Simulation summary

Formula & Symmetry & Case & Functional & Remark & Result & experiment \\
\hline
LuNpO4 & P4/mmm & - & r²SCAN & - & site moments (Np) 1.91 μB; site moments (O) -0.04 μB & - \\
YZnGa5 & P4/mmm & - & r²SCAN & - & electrons per atom (filled shells, Y 4d) 2.4; band centre from the Fermi level (filled shells, Y 4d) -3.12 eV; electrons per atom (filled shells, Zn 3d) 9.9; band centre from the Fermi level (filled shells, Zn 3d) -8.23 eV; electrons per atom (filled shells, Ga 4s) 1.2; band centre from the Fermi level (filled shells, Ga 4s) -6.21 eV & - \\
a-Hf0.6B0.4O1.8 on InGaAs2 & - & - & r2SCAN with hybrid band edges & a learned potential made the glass; this method failed its lab check & electron barrier 3.467 eV; hole barrier 3.024 eV & - \\
Hg3Zn5S6Se2 & P3m1 & -1.6% biaxial strain in the (0001) plane & optPBE-vdW & - & volume 23.2 Å³/atom & - \\
Ge2Sb2SeTe4(010) slab & Cm & slab thickness = 8.9 Å & LDA & - & calculated smallest direct gap 0.233 eV & Ge2Sb2SeTe4 (alloy, R-3m): band gap 0.59 eV (film, FTIR reflectance and ellipsometry) \\
amorphous Ti39Hf37Zr24 oxide & - & - & r2SCAN+rVV10 & a learned potential made the glass & density 6.38 g/cm³ & - \\
Pd2CuGa & P4/mmm & - & PBEsol & - & bulk modulus 181 GPa & - \\
Ba3Zr2O7 & I4/mmm & substitutional chlorine impurity at the oxygen site (Cl_O), 4e site at (0, 0, 0.31), most favorable growth conditions for the defect & r2SCAN with HSE06 band edges & further charges may be stable & formation energy with Fermi level at valence band top (charge +1) -2.46 eV & - \\
AgNi & P4/mmm & - & LDA & - & magnetic moment 0.15 μB/atom & - \\
BaSnGeO5 & C2/c & - & r²SCAN & - & mean Bader basin volume (Ba) 22.9 Å³; mean Bader basin volume (Sn) 10.1 Å³; mean Bader basin volume (Ge) 8.1 Å³; mean Bader basin volume (O) 14.9 Å³ & - \\
ordered InSe0.5S0.5 & P6_3mc & freestanding sheet, 2 ML & r2SCAN+D3(BJ) & - & surface ionization energy 6.04 eV & - \\
Ti5VC6 & C2/m & - & r²SCAN & - & unscreened plasma energy of free electrons 4.27 eV; least unscreened plasma energy over polarisations 4.13 eV; lowest plasmon 12.15 eV; sunlight absorbed by an opaque piece 50 %; daylight through a 10 nm film 22 %; width of hyperbolic range 0.00 eV & - \\